La2Ir4InSi3 (P-4m2) / DFT-r2SCAN / calculated E_g (with SOC): 0.00 eV
TlCsTeF6 (P3, trigonal) / DFT-r2SCAN / nearest-neighbour Te–F distance: 1.97 angstrom / nearest-neighbour Tl–F distance: 2.73 angstrom / nearest-neighbour Cs–F distance: 3.03 angstrom
cubic ZnS / BEEF-vdW / P-wave velocity: 5.28 km s⁻¹ / transverse elastic wave velocity: 2.88 km s⁻¹ / Debye temp.: 346 K [experiment: longitudinal speed of sound 5.31 km/s (sphalerite, mean value for mineral), transverse speed of sound 2.56 km/s (sphalerite), Debye temperature 339 K (calorimetric, low-temperature heat capacity)]
Mg4P2ClI (R-3m, rhombohedral) / PET-MAD-S 1.6 (machine-learned potential) / V/N: 21.8 Å³/atom